First-principles data

## Sc6OsTe2 (P-62m)
r2SCAN meta-GGA results
volume per atom: 22.2 Å3/atom
experimental value: volume = 21.63 Å³/atom (diffraction)

## rubidium lithium zinc selenide RbLiZnSe2 (I-4m2)
DFT (PBEsol) results
volume per atom: 23.5 Å3/atom

## gold ruthenium oxide Au2RuO6 (P-4n2)
r2SCAN+U results
volume per atom: 12.8 Å3/atom

## Sc4Ni3Si (Pmm2)
r2SCAN meta-GGA results
volume per atom: 16.9 Å3/atom

## hafnium palladium nitride Hf4PdN2 (Cmcm)
r2SCAN meta-GGA results
volume per atom: 15.1 Å3/atom

## potassium silver carbide KAgC2 (P4/mmm)
DFT-LDA results
volume per atom: 21.9 Å3/atom

## SrNiAuSn2 intermetallic (P4/nmm)
r2SCAN meta-GGA results
volume per atom: 22.5 Å3/atom

## CuC2NH2Br (P-1)
r2SCAN+D4 results
volume per atom: 13.4 Å3/atom
experimental value: volume = 13.89 Å³/atom (120 K, diffraction)